DFT results

1. rhombohedral Bi in R-3m, #166, ε_[11-20] = +0.75%, uniaxial: DFT-PBEsol volume 34.5 Å3/atom [measured: unstrained Bi (R-3m): volume = 35.38 Å³/atom (diffraction)]
2. tetragonal LaZn4Ag2 in I4/mmm, #139: PET-OMAD-S (machine-learned potential) lowest zone-center optical phonon frequency (negative if imaginary) 48.15 cm^-1
3. Zr3Zn4Al2 in C2/m: DFT-r2SCAN volume 17.3 Å3/atom
4. rhombohedral SrAg2MnCl6 in R-3, #148: DFT-HSE06 calculated Eg 4.51 eV
5. tetragonal Li2UF8 in I4/mmm, #139: DFT-PBEsol volume 12.4 Å3/atom
6. HoPd2Si in Pnma: DFT-r2SCAN mean Bader effective charge QB of Ho 1.67 e, mean Bader effective charge QB of Pd -0.87 e, mean Bader effective charge QB of Si 0.07 e
7. triclinic Tl2GeS3 in P-1, #2, free carriers (electrons): HSE06+SOC Seebeck coefficient α for a doping density of 1e+18/cm³ at 600 K -628 uV/K, Seebeck coefficient α for a doping density of 1e+19/cm³ at 600 K -431 uV/K, Seebeck coefficient α for a doping density of 1e+20/cm³ at 600 K -249 uV/K, Seebeck coefficient α for a doping density of 1e+21/cm³ at 600 K -99 uV/K
8. kotoite-type Ni3(BO3)2: DFT-HSE06 calculated Eg 4.91 eV